Simulation summary

| crystal | symmetry | method | formation enthalpy [eV atom⁻¹] | experiment |
|---|---|---|---|---|
| Ga3AsSe3 | Cm, no. 8 | r2SCAN+rVV10 | -0.61 | - |
| Al4P3As | R3m, no. 160 | DFT (PBE) | -0.62 | - |
| VCoP2 | P-3m1, no. 164 | r2SCAN meta-GGA | -0.68 | - |
| Li3Sr4Ag | Im-3m, no. 229 | DFT (PBE) | -0.04 | - |
| LiTlHPO3 | P3 | r2SCAN+rVV10 | -1.76 | - |
| Li2MgPb3 | P4/mmm, no. 123 | r2SCAN meta-GGA | -0.24 | - |
| CsCr5S8 | C2/m, no. 12 | DFT (PBE) | -0.83 | - |
| Ac2Pt2In | P4/mbm, no. 127 | r2SCAN meta-GGA | -1.10 | - |
| Li6NI2Cl | I4/m, no. 87 | r2SCAN meta-GGA | -1.15 | - |
| LaZn2As2 | P-3m1, no. 164 | r2SCAN meta-GGA | -0.81 | - |
| CsCl-type HfRu | - | PBEsol+SOC | -0.79 | formation enthalpy = -184 kJ/mol (by calorimetry) |
| AgAuP3 | C2/m, no. 12 | r2SCAN meta-GGA | -0.11 | - |
| Na2TaN2 | P-3m1, no. 164 | r2SCAN meta-GGA | -0.83 | - |
| WTaAl2 | P4/mmm, no. 123 | PET-OMAD-S (machine-learned potential) | -0.05 | - |
| Lu2MgCu2Zn | Cmcm, no. 63 | r2SCAN meta-GGA | -0.18 | - |
| LiLuF4 | I41/a | r2SCAN0 | -4.12 | - |